Computed values

Sc2Fe3Al in No. 166 by r2SCAN → volume 15 Å3/atom
CuZnCr4Te8 in No. 216 by r2SCAN+rVV10 → volume 25 Å3/atom
AgAlSe2 in No. 156, uniaxial [1-100] strain of +1% by HSE06 → volume 22 Å3/atom [experiment: unstrained AgAlSe2 (I-42d): volume = 23.83 Å³/atom (diffraction)]
CeAg3I2Br6 in No. 12 by r2SCAN+rVV10 → volume 30 Å3/atom
Nb2PdAl3 in No. 194 by r2SCAN → volume 16 Å3/atom
NbB2 in No. 164 by r2SCAN → volume 10 Å3/atom
NaBiHf2O6 in No. 31 by HSE06 → volume 13 Å3/atom
Li4NbO5 in P-1 by HSE06 → volume 9 Å3/atom